{"formula": "B3H4 (Pna21, 112 atoms per cell, diffraction)", "source": "lab-measured", "unit cell volume [Å³]": 1054}
{"formula": "AgP2 (P21/c, 12 atoms per cell, diffraction)", "source": "lab-measured", "unit cell volume [Å³]": 225.2}
{"formula": "KRu4O8 (I4/m, 26 atoms per cell, diffraction)", "source": "lab-measured", "unit cell volume [Å³]": 304.8}
{"formula": "Be3N2 (D5_3 (bixbyite type), Ia-3, 80 atoms per cell, diffraction)", "source": "lab-measured", "unit cell volume [Å³]": 541.3}
{"formula": "NdB4 (tetragonal, P4/mbm, Z = 4)", "source": "lab-measured", "unit cell volume [Å³]": 213.7}
{"formula": "S (R-3, hexagonal axes, 18 atoms per cell, diffraction)", "source": "lab-measured", "unit cell volume [Å³]": 433.8}
{"formula": "USi2 (P6/mmm, Z = 1, X-ray diffraction)", "source": "lab-measured", "unit cell volume [Å³]": 54.12}
{"formula": "IrMn3 (L12 (AuCu3 type), Pm-3m, Z = 1)", "source": "lab-measured", "unit cell volume [Å³]": 54.01}
{"formula": "K2TaCl6 (Fm-3m, Z = 4, single crystal, 298 K, single-crystal X-ray diffraction)", "source": "lab-measured", "unit cell volume [Å³]": 993.4}
{"formula": "TiS2 (CdI2 type, P-3m1, 3 atoms per cell)", "source": "lab-measured", "unit cell volume [Å³]": 57.35}
{"formula": "TlMoPO6 (Fddd, 144 atoms per cell, diffraction)", "source": "lab-measured", "unit cell volume [Å³]": 2145}
{"formula": "BiOCl (bismoclite, P4/nmm, Z = 2)", "source": "lab-measured", "unit cell volume [Å³]": 111.5}
{"formula": "Zr2InCo2 (P4/mbm, 10 atoms per cell, powder, X-ray diffraction)", "source": "lab-measured", "unit cell volume [Å³]": 172.2}
{"formula": "LiF (Fm-3m, 8 atoms per cell)", "source": "lab-measured", "unit cell volume [Å³]": 64}
{"formula": "TiSe (B8_1, P63/mmc, 4 atoms per cell)", "source": "lab-measured", "unit cell volume [Å³]": 69.59}
{"formula": "K3W2Cl9 (K7_1 type, P63/m, 28 atoms per cell)", "source": "lab-measured", "unit cell volume [Å³]": 720.8}
{"formula": "TmCu2Si2 (ThCr2Si2 type, I4/mmm, Z = 2, powder, 300 K, X-ray diffraction)", "source": "lab-measured", "unit cell volume [Å³]": 153.9}
{"formula": "RbCuPdF5 (Pnma, Z = 4, diffraction)", "source": "lab-measured", "unit cell volume [Å³]": 534.3}
{"formula": "Cu3Bi(SeO3)2O2Br (orthorhombic Pmmn, Pmmn, Z = 2, 10 K, synchrotron powder XRD)", "source": "lab-measured", "unit cell volume [Å³]": 445.5}
{"formula": "Al (cubic, Fm-3m, 4 atoms per cell)", "source": "lab-measured", "unit cell volume [Å³]": 66.4}
{"formula": "SbAsPd5 (Fd-3m, 112 atoms per cell, diffraction)", "source": "lab-measured", "unit cell volume [Å³]": 1852}
{"formula": "Cd2Ca (MgZn2 type (C14), P63/mmc, 12 atoms per cell)", "source": "lab-measured", "unit cell volume [Å³]": 298.5}
{"formula": "ZrO2 (cubic, Fm-3m, Z = 4)", "source": "lab-measured", "unit cell volume [Å³]": 134.5}
{"formula": "TlTm (CsCl type, Pm-3m, Z = 1, 298 K)", "source": "lab-measured", "unit cell volume [Å³]": 51.11}
{"formula": "Mn3B7BrO13 (Pca21, Z = 4, diffraction)", "source": "lab-measured", "unit cell volume [Å³]": 931.6}
{"formula": "KHSO4 (Pbca, Z = 16, 294 K, diffraction)", "source": "lab-measured", "unit cell volume [Å³]": 1563}
{"formula": "CaSO4 (Cmcm, Z = 4, diffraction)", "source": "lab-measured", "unit cell volume [Å³]": 303.6}
{"formula": "Fe3PO4O3 (rhombohedral, non-centrosymmetric, R3m, hexagonal axes, Z = 3, single crystal, hexagonal setting, single-crystal X-ray diffraction)", "source": "lab-measured", "unit cell volume [Å³]": 379.7}
{"formula": "Mg (P63/mmc, 2 atoms per cell, diffraction)", "source": "lab-measured", "unit cell volume [Å³]": 47.59}
{"formula": "RbO2 (I4/mmm, 6 atoms per cell, diffraction)", "source": "lab-measured", "unit cell volume [Å³]": 127.4}
{"formula": "Ni2B (I4/mcm, Z = 4, diffraction)", "source": "lab-measured", "unit cell volume [Å³]": 105.1}
{"formula": "LiRh (LiRh type, P-6m2, Z = 1)", "source": "lab-measured", "unit cell volume [Å³]": 26.49}